Computed values

r2SCAN gives SnInBa (P3m1) an average partial charge on barium by Bader partitioning of 1.25 e, an average partial charge on indium by Bader partitioning of -0.42 e and an average partial charge on tin by Bader partitioning of -0.82 e.

r2SCAN gives Sc4AsTe3 (Cmmm) a colour parameter L* of 59, an a* of -1, a CIELAB b* (+ yellow, − blue) of 2 and a CIE 1976 a,b chroma of 2.

r2SCAN gives Zn₃Y₂Sr (P4/mmm) a shear modulus G of 30.3 GPa, an elastic modulus (E) of 75.6 GPa, a Poisson's ratio of 0.25, a ρ of 5.20 g/cm3, a K of 49.6 GPa and a Ranganathan–Ostoja-Starzewski anisotropy index of 0.31.

r2SCAN predicts that Ga₄InN₅ (I4̄m2) (temperature: 300) has a max. principal κL (300 K, BTE, r2SCAN) of 107.71 W m-1 K-1, a r2SCAN-BTE orientationally averaged lattice thermal conductivity at 300 K in the isotopically pure limit of 105.12 W m-1 K-1, a 4-phonon to total scattering rate ratio for heat-carrying modes (phonon BTE, r2SCAN, 300 K) of 5.0 %, a mean free path above which phonons carry half of the heat at 300 K (Boltzmann transport, r²SCAN) of 156.3 nm, a lattice thermal conductivity along the a axis at 300 K from the Boltzmann transport equation with r2SCAN of 107.71 W m-1 K-1 and a κL along b at 300 K (r2SCAN, phonon BTE) of 107.71 W m-1 K-1. When Ga4InN5 (alloy, P63mc) is measured, the thermal conductivity is 4.7 W/(m K) (film, doped, 125 nm, along c, 295 K, time-domain thermoreflectance).

r2SCAN gives Sn₄Al (P2/c) a colour parameter L* of 92, an a* of 0.00, a CIELAB b* (+ yellow, − blue) of 0.00 and a CIE 1976 a,b chroma of 0.00.

r2SCAN+rVV10 predicts that Y₃CaSr₄Te₈ (R3̄m) has an unscreened plasma frequency of 3.28 eV, an RMS Fermi velocity of 5.81 ×10⁵ m/s, a bulk resistivity × electron mean free path of 28.2 ×10⁻¹⁶ Ω m², a lowest plasma frequency ωp of 2.90 eV, a largest principal plasma frequency of 3.46 eV and an electrical resistivity times electron mean free path (ρ·λ) for transport along the best axis of 26.1 ×10⁻¹⁶ Ω m².

r2SCAN gives TaTi₇N₈ (Fm3̄m) a phonon energy at which the cumulative resistivity at 77 K reaches 50% of its total of 21 meV.

r2SCAN+U gives ZrNiTeO₆ (P3̄1c) a heat capacity per unit mass at constant volume and 298 K of 0.446 J/(g K).

r2SCAN gives Al₉Cu₄La₁₁ (Cmmm) a N_5d(EF) of La in states/(eV·La atom) of 0.74, a N_4f(EF) of La in states/(eV·La atom) of 0.093, a N_3d(EF) of Cu in states/(eV·Cu atom) of 0.082 and a N_3p(EF) of Al in states/(eV·Al atom) of 0.36.

r2SCAN+U gives V₂Mn₂BaO₈ (I4₁/acd) (at a temperature of 600 K) a median mean free path of heat-carrying phonons of 5.9 nm, a median group velocity of heat-carrying phonons of 2.1 km s⁻¹ and a κ-weighted median phonon relaxation time of 2.4 ps.

r2SCAN gives Gd₃IO₈ (Cmcm) an unsigned on-site spin magnetic moment (Gd, w/ SOC) of 6.83 μB.

r2SCAN gives AuPt₉Sc₂ (P4/mmm) a N_3d(EF) of Sc in states/(eV·Sc atom) of 0.24, a N_5d(EF) of Pt in states/(eV·Pt atom) of 0.94 and a N_5d(EF) of Au in states/(eV·Au atom) of 0.30.

r2SCAN+U gives MgNi₄O₉ (P2/c) a magnetic moment per atom of 0.57 Bohr magnetons per atom.

r2SCAN predicts that chalcopyrite copper gallium ditelluride (-0.75% uniaxial deformation along [001]) has a cell volume per atom of 27.3 A^3/atom.

r2SCAN+U predicts that HP-vanadyl diphosphate has a cell volume per atom of 11.4 A^3/atom. When (VO)2P2O7 (Pca21) is measured, the volume is 11.76 Å³/atom (120 K, diffraction).

QSGW with the vertex predicts that Ag₂Te₃O₈ (P1̄) has a vertex-corrected QSGW band gap of 3.58 eV and a minimum direct band gap from QSGW with vertex corrections of 3.58 eV.